Calculated properties

Q: What does r2SCAN give for the (010) facet of Hg1 In4 Te3 [P2/c, no. 13]?
A: The workfunction is 4.23 eV.

Task: estimate the r2SCAN result for Al3 Sc5 Zr1 [P6<sub>3</sub>/mcm, no. 193] (remark: metallic, and in good metals electrons carry most of the heat).
Answer: bulk-to-shear modulus ratio 1.50, longitudinal sound velocity 6.51 km s⁻¹, shear wave velocity 3.87 km s⁻¹, average sound velocity 4.28 km s⁻¹, characteristic Debye temperature Θ 461 K and κ<sub>min</sub> 1.0 W/(m·K)

Q: What does r2SCAN give for Co3 K2 S4 [Fmmm, no. 69]?
A: The bulk-to-shear modulus ratio is 2.01, the longitudinal sound velocity is 3.93 km s⁻¹, the shear wave velocity is 2.15 km s⁻¹, the average sound velocity is 2.39 km s⁻¹, the characteristic Debye temperature Θ is 260 K and the κ<sub>min</sub> is 0.61 W/(m·K).

Task: estimate the r2SCAN result for Cd2 Te3 Zn1 [P3m1, no. 156].
Answer: lowest zone-center optical phonon frequency (negative if imaginary) 27.34 cm⁻¹

Task: estimate the r2SCAN result for CaPt2AlSi [I-4m2].
Answer: platinum 5d occupation number per atom 9.1, barycentre of the filled part of the Pt 5d band referenced to the Fermi energy -4.15 eV, aluminum 3p occupation number per atom 2.2, barycentre of the filled part of the Al 3p band referenced to the Fermi energy -4.23 eV, silicon 3p occupation number per atom 2.9 and barycentre of the filled part of the Si 3p band referenced to the Fermi energy -4.32 eV

Q: What does r²SCAN+rVV10 give for amorphous Si53B25Ti22 oxide (remark: a learned potential made the glass)?
A: The density is 2.417 g/cm3, the E is 51.9 GPa, the mean cation coordination number is 3.89, the bond length averaged over all bonds is 1.628 Å and the energy of formation from the elements is -2.92 eV atom⁻¹.

Q: What does r²SCAN+rVV10 give for Br12 La7 Rh1 [R-3, no. 148]?
A: The rhodium site moment is -0.05 μ_B.

Task: estimate the r2SCAN result for S3 Ta2 [P6<sub>3</sub>22, no. 182].
Answer: net spin moment 0.00 μ_B/atom

Task: estimate the HSE12 result for the (010) facet of Ag2 Cu1 Zn3 [Cmmm, no. 65] (19.0 Å thick).
Answer: calculated band gap 0.00 eV

Experiment gives P1 Re2 (Pnma) a bulk modulus of 304 GPa (powder).
Task: estimate the RPBE result for P1 Re2 [Pnma, no. 62].
Answer: compression modulus 289 GPa

Q: What does r²SCAN+rVV10 give for AuAlTe2 [Ibam]?
A: The phonon free energy at 50 K is 24 meV atom⁻¹, the phonon free energy at 100 K is 16 meV atom⁻¹, the phonon free energy at 200 K is -14 meV atom⁻¹, the phonon free energy at 298 K is -54 meV atom⁻¹, the phonon free energy at 600 K is -220 meV atom⁻¹ and the phonon free energy at 1000 K is -500 meV atom⁻¹.

Q: What does r2SCAN give for Ag1 La2 O2 [I4/mmm, no. 139]?
A: The compression modulus is 61 GPa.